First-principles data

- tetragonal Fe7As (No. 139): r²SCAN atomic volume 12 Å^3/atom
- rhombohedral ordered Ge0.125Si0.875 (No. 160): PBE atomic volume 21 Å^3/atom
- tetragonal Y5Pt3Hg2Pb5 (No. 119): r²SCAN atomic volume 26 Å^3/atom
- tetragonal BeGeN2 (No. 115): r²SCAN atomic volume 9 Å^3/atom
- triclinic Li3FeMoO5 (No. 1): r²SCAN atomic volume 9 Å^3/atom
- tetragonal LiLuSiO4 (No. 82): r²SCAN atomic volume 10 Å^3/atom
- Li3Al3Sb2As2 (F-43m): r²SCAN atomic volume 22 Å^3/atom
- Na2NiPdF6 (P21/c): r2SCAN+U atomic volume 12 Å^3/atom
- hexagonal Laves phase ZrV2, without spin polarization: r²SCAN atomic volume 16 Å^3/atom [measured: ZrV2 (Fd-3m): volume 17.09 Å³/atom (diffraction)]
- CrB-type YCo: r²SCAN atomic volume 21 Å^3/atom
- Na3YF6 (Pc): r²SCAN atomic volume 14 Å^3/atom
- BeGaAlSe4 (I-4): r²SCAN atomic volume 22 Å^3/atom
- BiHg2BeF7 (Cc): HSE06 atomic volume 17 Å^3/atom
- trigonal PtCu2Al (No. 164): PBEsol atomic volume 13 Å^3/atom
- rhombohedral HfNb2O7 (No. 166): PBE atomic volume 23 Å^3/atom
- orthorhombic WTiC2 (No. 25): r²SCAN atomic volume 11 Å^3/atom
- tetragonal Pd2HgH2 (No. 139): PBEsol atomic volume 11 Å^3/atom
- cubic LaMg3 (No. 225): PBEsol atomic volume 26 Å^3/atom [measured: volume 26.29 Å³/atom (diffraction)]
- CsNi4Ga2Se2 (P4/mmm), no spin: PBE atomic volume 19 Å^3/atom
- tetragonal HgNbO3 (No. 98): r²SCAN atomic volume 15 Å^3/atom
- cubic ScRhSe (No. 216): r2SCAN+rVV10 atomic volume 18 Å^3/atom
- orthorhombic BaB2Se4 (No. 66): r2SCAN+rVV10 atomic volume 24 Å^3/atom
- rhombohedral LaSeI (No. 166): PBE atomic volume 41 Å^3/atom
- trigonal ordered Cd0.5Zn0.5Se (No. 156): LDA atomic volume 24 Å^3/atom